DFT results

CsRb3O2 (P-4m2, no. 115) was studied in HSE06, where its computed minimum direct energy gap equals 2.70 eV.
NaCaSb (P-62m, no. 189) was studied in r²SCAN+rVV10, where its computed minimum direct energy gap equals 1.31 eV.
Na4Mg4Bi3Sb (Pmc2_1, no. 26) was studied in HSE06, where its computed minimum direct energy gap equals 0.90 eV.
Within PBE, K2SbAs2 (C2/m, no. 12) is found to have a computed minimum direct energy gap of 0.82 eV.
Within HSE06, rhombohedral YOF (R-3m, no. 166) is found to have a computed minimum direct energy gap of 6.64 eV. In experiments on YOF (R-3m), the band gap is 7.2 eV (powder).
Within HSE06, LiYZr2O6 (Pmn2_1, no. 31) is found to have a computed minimum direct energy gap of 5.84 eV.
tetragonal CsAuCl3 perovskite (I4/mmm) was studied in HSE06, where its computed minimum direct energy gap equals 1.00 eV.
Within r²SCAN+rVV10, NbVO4 (I4_1, no. 80) is found to have a computed minimum direct energy gap of 0.49 eV.